DFT results

formula  symmetry  case  theory  mean atomic volume [Å³ per atom]  expt.
Ag4Br5Na  I4/mmm  -0.8% biaxial strain in the (001) plane  GFN1-xTB (tight binding)  25  -
Cl5Fr2OW  I4mm  +1% biaxial strain in the (001) plane  DFT-PBEsol  30  -
Al6Fe5  Immm  -  DFT (r2SCAN)  13  -
AlCuS2  P6_3/mmc  -  DFT-PBEsol  18  AlCuS2 (I-42d): volume 18.57 Å³/atom (diffraction)
Li3S3TaTe  R3m  -  r2SCAN-L  29  -
C4SiTaTi2  P3m1  -1.5% biaxial strain in the (10-10) plane  DFT-PBEsol  12  -
Ag3Pt4Sn  I4/mmm  -1.2% biaxial strain in the (110) plane  SG4  16  -
Na2Li2SnO4  C2/m  -  PBEsol+D3(BJ)  12  -